Calculations on p-type carriers in tetragonal Tl₂TeBr₆ (#128) with HSE06 with spin–orbit coupling yield a (PF/τ)_max (300 K) of 15 ×10¹⁰ W/(m K² s), a (PF/τ)_max (600 K) of 20 ×10¹⁰ W/(m K² s) and a (PF/τ)_max (900 K) of 20 ×10¹⁰ W/(m K² s).
With r²SCAN, we obtain for rhombohedral BiCe₃Na₄S₈ (#166) an energy above hull (E_hull) of 0.0 meV/atom, an energy of cohesion of 4.42 eV/atom, a mass per unit volume of 4.12 g cm⁻³ and a SOC-corrected formation energy of -1.766 eV/atom.
Calculations on cubic Hg₄CsI (#216) with HSE yield a calculated direct band gap of 1.13 eV, a calculated SOC-corrected band gap of 0.59 eV and a calculated Eg^dir (with SOC) of 0.92 eV.
Calculations on Sb migration by the vacancy mechanism in C (Fd-3m) (diamond-cubic, on C's site, paired with a vacancy of C, charge -1) with r²SCAN (remark: r2SCAN's barrier changed by -0.91 eV from the smaller supercell to the larger, so it may not be converged in the cell's size) yield a three-dimensional migration energy of 10.07 eV and a peak energy of the highest guest-atom jump of 10.07 eV.
Calculations on orthorhombic PdRb₂ClF₂Br (#38) with TASK (remark: doubtful) yield a me* of 1.35 m0.
Calculations on monoclinic KHS₃ (#4) with r²SCAN shifted to the HSE06 gap yield a n(0) of 2.00, an optical dielectric constant of 4.00, a n(589 nm) of 2.09, a birefringence Δn at long wavelengths of 0.274, an optical anisotropy Δn (589 nm) of 0.337 and an Abbe number of 13.
Calculations on rhombohedral CuSiAsTe (#160) with LDA yield a D(E) averaged from about 0.2 eV below to about 0.2 eV above EF of 0.293 states/eV per atom and a mean Fermi velocity ⟨vF⟩ of 4.284 10⁵ m/s.
Calculations on Gd2Mo2O7 (I41/a) with r²SCAN+U yield a μ_0M_s of 1.50 T and an energy of the lowest non-ferromagnetic order relative to the ferromagnetic state of 1 meV per magnetic atom. In experiments on Gd2Mo2O7 (cubic pyrochlore, Fd-3m), the saturation moment per atom is 1.436 μB (powder, 2.5 K, magnetisation).
Calculations on cubic AlBeB (#216) (temperature: 300, grain: 20) with r²SCAN (remark: without scattering by electrons) yield a maximum directional lattice thermal conductivity at room temperature from the Boltzmann transport equation with r2SCAN of 29.19 W/m·K, a r2SCAN-BTE orientationally averaged lattice thermal conductivity at room temperature in the isotopically pure limit of 29.63 W/m·K, a r2SCAN phonon thermal conductivity in the a direction at room temperature from Boltzmann transport theory of 29.19 W/m·K, a component of the lattice thermal conductivity tensor along b at room temperature (DFT-r2SCAN, BTE) of 29.19 W/m·K and a r2SCAN BTE lattice thermal conductivity along c at room temperature of 29.19 W/m·K.
With LDA, we obtain for orthorhombic Cr₂Te₂BrI (#25) (NM calculation) (remark: doubtful: it includes the strain energy of another functional's geometry) an energy relative to the FM-initialized state of 827.8 meV per Cr atom.
With r²SCAN+rVV10, we obtain for Eu2SnS4 (Pbam) a logarithmic derivative of the magnetic moment with respect to volume of 0.01 and a bulk modulus −V(∂P/∂V) of 63.2 GPa.
Calculations on C6H6BrNO2 (P21/c) with r²SCAN+rVV10 shifted to the HSE06 gap yield a n(0) of 1.78, an optical dielectric constant of 3.18, a n(589 nm) of 1.83, a birefringence Δn at long wavelengths of 0.355, an optical anisotropy Δn (589 nm) of 0.391 and an Abbe number of 20.
With GGA-PBEsol, we obtain for monoclinic PbHgCs₂S₄ (#5) a bulk modulus B0 of 22 GPa.
With HSE, we obtain for the (0001) surface of trigonal V₂Zn₂BaO₈ (#147) (top layer O, then Zn, from the bulk band edges) a surface electron affinity χ of 4.4 eV.
With r²SCAN, we obtain for Ag2Pd3O8 (C2/m) a ΔEf of -0.3 eV/atom.
Calculations on ZnSnP₂(100)/AlP(100), fit 2 with r²SCAN+rVV10 with dielectric-dependent hybrid r²SCAN band edges (remark: not checked against measurements) yield a band offset VBM(film) − VBM(substrate) of 0.83 eV and a band offset CBM(film) − CBM(substrate) of 0.06 eV.